Calculated properties

r2SCAN+rVV10 predicts that 4H-SnS2 (P63mc) has a √⟨u²⟩ per Cartesian component for Sn at 0 K of 0.039 Å and a √⟨u²⟩ per Cartesian component for S at 0 K of 0.051 Å.
r2SCAN+rVV10 gives K2LiScCl6 (P21/c) a ⟨q_Bader⟩(K) of 0.87 e, a ⟨q_Bader⟩(Li) of 0.92 e, a ⟨q_Bader⟩(Sc) of 2.02 e and a ⟨q_Bader⟩(Cl) of -0.78 e.
r2SCAN meta-GGA gives trigonal La₂Au₆Al (P3̄m1) a volume of 21.6 Å^3/atom.
r2SCAN meta-GGA gives cubic TiRuIrGa (F4̄3m) a ratio of bulk modulus to shear modulus of 1.85, a longitudinal speed of sound of 5.93 km/s, a speed of sound (transverse waves) of 3.32 km/s, an average sound velocity of 3.69 km/s, a T_Debye of 456 K and a minimum lattice contribution to the thermal conductivity of 1.2 W/m·K.
r2SCAN meta-GGA predicts that Ge2ON2 (Cmc21) has an average electron effective mass of 0.33 mₑ.
r2SCAN + spin-orbit coupling predicts that tetragonal La₄YN₅ (I4) (remark: The undoped crystal's own electrons and holes change the coefficient by 10 μV/K or more up to 10¹⁹ per cm³ at 600 K and up to 10²⁰ at 900 K, and the second set's often at heavier doping and lower temperature too. Those values, of which some even have their sign reversed, hang on the gap, and on giving electrons and holes the same relaxation time. r2SCAN usually makes a gap too narrow. HSE06 gives these bands a gap of 0.92 eV) has a S_undoped(300 K) of -362 μV K⁻¹, a S_undoped(600 K) of -191 μV K⁻¹ and a S_undoped(900 K) of -138 μV K⁻¹.
HSE06 + spin-orbit coupling predicts that electrons in Na3MoO3N (Pmn21) has a thermopower S with 1e+18 carriers/cm³ at 900 K of -756 μV K⁻¹, a thermopower S with 1e+19 carriers/cm³ at 900 K of -558 μV K⁻¹, a thermopower S with 1e+20 carriers/cm³ at 900 K of -362 μV K⁻¹ and a thermopower S with 1e+21 carriers/cm³ at 900 K of -184 μV K⁻¹.
In the lab, Cu2ZnSnS4 (I-4) shows a formation enthalpy of -467.6 kJ/mol. HSE06 hybrid DFT gives Cu2ZnSnS4 (I-42m) an E_f of -0.59 eV atom⁻¹.